Calculated properties

- intermetallic Li2AgAl in F-43m, #216: optB88-vdW calculated bandgap 0.00 eV
- CdBeSSe in P3m1, #156: LDA calculated bandgap 1.82 eV
- Ag2AlGaTe4 (silver aluminum gallium telluride) in P3m1, #156, (1,1) superlattice: PBEsol calculated bandgap 0.00 eV
- ScTlS2 (scandium thallium sulfide) in P63/mmc, #194, (11-20) face, 9.5 Å thin film: LDA calculated bandgap 1.35 eV; vs observed: bulk ScTlS2 (P63/mmc): band gap = 1.51 eV (optical)
- WS2 (tungsten disulfide), 2D sheet, parallel-stacked bilayer, S on top of S: LDA calculated bandgap 1.68 eV
- Sr4Te3S in Pm-3m, #221: PBE+D3(BJ) calculated bandgap 1.96 eV
- Lu2TeO6 (lutetium tellurate) in P21212, #18: DD-r²SCANH with spin-orbit coupling calculated bandgap 6.35 eV
- dibasic lead sulfate (Pb3O2(SO4)) in P21/m, #11: HSE06 calculated bandgap 3.88 eV